Q: What does r²SCAN give for Tl₃MnO₄ (space group P6₃, No. 173) (remark: the magnetic order is undecided)?
A: The largest atom-resolved magnetic moment is 1.45 μ_B, the μ0M is 0.14 T and the energy by which FM order is favored over the best competing order is 0.0 meV per magnetic atom.

Task: estimate the r²SCAN result for SrMgZr₂N₄ (space group R3̄m, No. 166).
Answer: B0 174 GPa

Q: What does r²SCAN give for YIrZn₁₁ (space group C2/m, No. 12)?
A: The volume per atom is 15.2 Å3/atom.

Q: What does r²SCAN give for BiTiNbO₆ (space group P1, No. 1)?
A: The C24 is 10.8 GPa, the C25 is 15.0 GPa, the C26 is 4.0 GPa, the C34 is 25.1 GPa, the C35 is -24.1 GPa and the C36 is -9.8 GPa.

Q: What does HSE06 with spin–orbit coupling give for p-type transport in CuSnSbSe₃ (space group P2₁/m, No. 11)?
A: The 300 K Seebeck coefficient when doped to 1e+18 carriers per cubic centimeter is 495 μV K⁻¹, the 300 K Seebeck coefficient when doped to 1e+19 carriers per cubic centimeter is 299 μV K⁻¹, the 300 K Seebeck coefficient when doped to 1e+20 carriers per cubic centimeter is 123 μV K⁻¹ and the 300 K Seebeck coefficient when doped to 1e+21 carriers per cubic centimeter is 40 μV K⁻¹.

Task: estimate the r²SCAN result for Y₆RhPd₂ (space group Immm, No. 71).
Answer: shortest Pd–Pd distance 2.55 angstrom, minimum Y–Pd interatomic distance 2.74 angstrom and minimum Y–Rh interatomic distance 2.90 angstrom

Q: What does r²SCAN give for La₂CuPtO₆ (space group C2/m, No. 12)?
A: The electron DOS mass mde is 11 mₑ, the effective density of states in the conduction band at 300 K is 9.4e+20 cm⁻³, the energy distance to the next-lowest conduction band with the same spin orientation is 1.32 eV, the hole effective mass is 4.8 mₑ, the m*_DOS,h is 8.0 mₑ and the effective valence band density of states (300 K) is 5.7e+20 cm⁻³.

Task: estimate the r2SCAN+rVV10 result for amorphous 35.1Ta₂O₅-25.7BaO-23TiO₂-16.2ZrO₂ (mol%) (remark: a learned potential made the glass).
Answer: harmonic cV at 100 K 0.150 kJ/(kg K), harmonic cV at 150 K 0.216 kJ/(kg K), harmonic cV at 200 K 0.267 kJ/(kg K), harmonic cV at 250 K 0.306 kJ/(kg K), harmonic cV at 300 K 0.335 kJ/(kg K) and harmonic cV at 400 K 0.372 kJ/(kg K)

Task: estimate the r²SCAN result for GdZnTl (space group P6₃/mmc, No. 194).
Answer: 6s orbital population per Tl atom (occupied states) 1.4, Tl 6s-band center vs. EF (occupied states) -7.35 eV, 6p orbital population per Tl atom (occupied states) 2.8 and Tl 6p-band center vs. EF (occupied states) -2.24 eV

In the lab, unstrained C9H5N (P-1) shows a volume of 11.28 Å³/atom (120 K, diffraction).
Task: estimate the rVV10 result for C9H5N (space group P-1) (+0.75% biaxial strain in the (001) plane).
Answer: volume per atom 11.0 Å3/atom

Task: estimate the r²SCAN result for Tl₄O₃ (space group P2₁/m, No. 11).
Answer: volume per atom 20.5 Å3/atom

Q: What does HSE give for Mg5Al6O14 (space group C2/m)?
A: The computed band gap is 6.60 eV.

Task: estimate the PET-OMAD-S (machine-learned potential) result for PbSnS₂ (space group P4/mmm, No. 123).
Answer: lowest ω_opt(Γ) (< 0 if imaginary) -88.24 cm^-1

Q: What does r2SCAN+rVV10 give for Im-3m Nb(110) on P63cm YInO3(11-20) (remark: this method failed a lab check: work of separation)?
A: The work of separation is 2.31 J m⁻².

Q: What does r2SCAN+rVV10 give for InCl (space group Cmcm, No. 63)?
A: The C44 is 13.1 GPa, the C55 is 18.4 GPa and the C66 is 7.9 GPa.

Task: estimate the r²SCAN result for La₃BeScS₇ (space group P6₃, No. 173) (T = 300 K).
Answer: upper cut-off frequency enclosing 50% of the integrated spectral thermal conductivity κ(ω) for 100 nm grains 46 cm^-1 and upper cut-off frequency enclosing 90% of the integrated spectral thermal conductivity κ(ω) for 100 nm grains 248 cm^-1

Q: What does PET-OMat-S (machine-learned potential) give for SrRhSi (space group P4/nmm)?
A: The C44 is 30.79 GPa, the VRH Poisson's ratio is 0.216, the longitudinal sound velocity vl (polycrystalline) is 4.596 km/s, the polycrystalline transverse sound velocity is 2.766 km/s and the θD from the mean sound velocity is 313.5 K.

Q: What does DD-r2SCANH give for BiSbTe₅ (space group Cm, No. 8) (under uniaxial strain of -2% in the [010] direction)?
A: The computed direct gap Eg,dir is 0.951 eV.

Task: estimate the r²SCAN result for LiGaSeS (space group Cc, No. 9).
Answer: B0 44 GPa

Q: What does r²SCAN give for CdMg₄S₄Se (space group I4̄m2, No. 119) (remark: without LO-TO splitting)?
A: The ω_max(Γ) is 401 cm^-1.

Q: What does r²SCAN give for LaScCu₂Ga₂ (space group P3̄m1, No. 164) (remark: metallic, and in good metals electrons carry most of the heat)?
A: The B/G ratio is 1.68, the longitudinal acoustic velocity is 4.95 km/s, the sound velocity vT (shear mode) is 2.85 km/s, the vm is 3.16 km/s, the Debye temperature TD is 351 K and the minimum phonon thermal conductivity is 0.82 W/m·K.

Q: What does rVV10 give for Hf₂GeS₄Se₂ (space group Cm, No. 8) (under uniaxial strain of -0.5% in the [010] direction)?
A: The volume per atom is 23.8 Å3/atom.

Q: What does EAM (force field) give for W₃CuAl₂ (space group P2/m, No. 10)?
A: The volume per atom is 16.5 Å3/atom.

Task: estimate the r²SCAN result for the (100) surface of tau-MnAl (space group P4/mmm).
Answer: work function 4.11 eV